1. B₂Ge₂O₇ [C2, no. 5]: r²SCAN volume 12 Å3/atom
2. face-centered cubic iridium, +1.6% uniaxial strain along [110]: LDA volume 14 Å3/atom [expt.: unstrained Ir (Fm-3m): volume 14.15 Å³/atom (diffraction)]
3. AgGaMg₂Te₄ [I4̄2m, no. 121]: r2SCAN+SOC volume 32 Å3/atom
4. CCrHfTi [P4mm, no. 99]: r²SCAN volume 14 Å3/atom